Calculated properties

ScBC in Cmcm, no. 63 by r²SCAN+rVV10 -> ρ 3.50 g/cc, decomposition energy (negative if stable) 81 meV per atom, E_coh per atom 6.72 eV/atom, DOS at the Fermi level 0.17 per eV per atom
YGe3 in Cmcm by PET-OMAD -> MLIP-predicted thermal pressure coefficient αK_T at 300 K 4.09 MPa/K
Zn(OH)₂ in Cmc2₁, no. 36 by r²SCAN+D4 -> volume per atom 8.2 Å3/atom [experiment: Zn(OH)2 (P212121): volume = 10.65 Å³/atom (50 K, diffraction)]
TiNbMoAl in F-43m, no. 216 by SevenNet-0 (machine-learned potential) -> vL (polycrystal) 5.135 km/s, S-wave velocity of the polycrystalline material 1.581 km/s, Debye temperature derived from elastic moduli 211.0 K
ordered CsI₀.₈Br₀.₂ in R-3m, no. 166 by r²SCAN+rVV10 -> ρ 4.60 g/cc, decomposition energy (negative if stable) 9 meV per atom, E_coh per atom 2.96 eV/atom
KAg₂TaSe₄ in Ama2, no. 40 by DD-r²SCANH with spin-orbit coupling -> computed Eg 3.00 eV
zinc-blende GaSb in F-43m, +2% biaxial strain in the (110) plane, other dimensions held by PBEsol -> mean distance to the closest neighbouring atom 2.674 Å, shortest Ga nearest-neighbour distance 2.674 Å, longest center-to-vertex distance in the Ga coordination polyhedron 2.689 Å
2H-Ag, +1% biaxial strain in the (0001) plane by PET-MAD-S 1.6 (machine-learned potential) -> frequency of the lowest Γ-point optical mode (negative values denote imaginary frequencies) 68.02 cm⁻¹
ordered Sc₀.₅Al₀.₅N in C2/m, no. 12 by PBEsol -> hole effective mass mh* harmonically averaged over directions 0.473 m_e, Voigt–Reuss–Hill shear modulus 82.35 GPa, Hill Young's modulus EH 215.0 GPa, highest Gamma-point phonon wavenumber of the calculated cell 699.4 cm⁻¹, isotropic Poisson ratio (VRH) 0.305, vL (polycrystal) 9.004 km/s
Pb2FeVO6 in P4mm by r²SCAN+U -> net magnetic moment μ 0.00 μB/atom
NaFeS₂ in I-42d, no. 122 by PBEsol -> maximum local magnetic moment 2.73 μ_B, μ_0M_s 0.00 T, ferromagnetic stabilization energy relative to the lowest competing magnetic order -225 meV per magnetic atom
GeSi2N4 in Fd-3m by a calculation of effective masses (r²SCAN on HSE06's structure, without spin-orbit coupling) -> hole effective mass in the lightest direction 0.84 m_e, maximum eigenvalue of the hole effective-mass tensor 0.84 m_e, splitting between the top two valence bands at the VBM 0.51 eV, minimum vertical separation between the two lowest conduction bands near the CBM (r2SCAN) 0.31 eV, smallest energy separation to the next band among states near the valence band maximum 0.00 eV
hcp Cd in P6₃/mmc, no. 194 by r2SCAN -> bulk resistivity at room temperature 14.1 micro-ohm cm [experiment: resistivity = 6.83 μΩ cm (hcp, 293 K)]
rhombohedral Al₄C₃, +2.4% uniaxial strain along [0001], other dimensions held by PET-MAD-S 1.6 (machine-learned potential) -> energy difference ΔE with respect to the unstrained lattice 6.943 meV per atom, uniaxial stress σ (positive in tension) 7.806 GPa
TiMoN in P3m1, no. 156, on the lattice of TiMoC by PBE -> density of states within about 0.2 eV of the Fermi energy 0.463 states/eV per atom, Fermi velocity averaged over the Fermi surface 4.588 10⁵ m/s
wurtzite GaN in P6₃mc, no. 186, at 12 GPa by PBEsol -> a 3.124 Å, lattice parameter c 5.092 Å, ρ 6.461 g/cc, mean distance to the closest neighbouring atom 1.910 Å, shortest N nearest-neighbour distance 1.910 Å, longest center-to-vertex distance in the N coordination polyhedron 1.916 Å [experiment: GaN (P63mc) at ambient pressure: a = 3.189, c = 5.186 Å (300 K), density = 6.09 g/cm³ (298 K)]
SnCdSeTe in R3m, (11-20) surface, 4.3 Å film by PBEsol -> surface IP 5.08 eV
w-AlN, -0.75% uniaxial strain along [11-20] by PBEsol -> vL (polycrystal) 10.57 km/s, S-wave velocity of the polycrystalline material 6.056 km/s, Debye temperature derived from elastic moduli 916.6 K [experiment: unstrained AlN (P63mc): longitudinal speed of sound = 10400 m/s (single crystal, thickness extensional mode), transverse speed of sound = 6.396 km/s (single crystal, average of measured single-crystal elastic constants); unstrained AlN (wurtzite, P63mc): Debye temperature = 962 K (for T < 300 K)]
Li₂ZrAs₂ in P-3m1, no. 164 by HSE06 -> ρ 4.59 g/cc, decomposition energy (negative if stable) -22 meV per atom
Mg2CdAs2 in P3m1 by r²SCAN+rVV10, averaged at 300 K -> average effective mass of holes 0.42 m_e
Ge-doped (10^18.43 cm⁻³) GaAs alloyed with 50% GaSb and grown at 500 °C with an anion share of 0.06 by VASP (PBEsol) -> log₁₀ of the valence-band hole concentration in cm⁻³ 18.61, log10 of the solid solubility limit in atoms/cm³ 20.25, supersaturation Δμ -0.541 eV
VFeRuSi in F-43m, no. 216 by r²SCAN+rVV10 -> maximum local magnetic moment 1.86 μ_B, μ_0M_s 0.00 T, modulus of the electron spin polarization P(EF) 0.0 %, ferromagnetic stabilization energy relative to the lowest competing magnetic order -110 meV per magnetic atom
FeF₃·2H₂O in C2/m, no. 12 by HSE06+D3 -> enthalpy of formation -1.72 eV/atom
half-Heusler ScNiSb in F-43m, at 5 GPa by r2SCAN -> hole effective mass mh* harmonically averaged over directions 0.332 m_e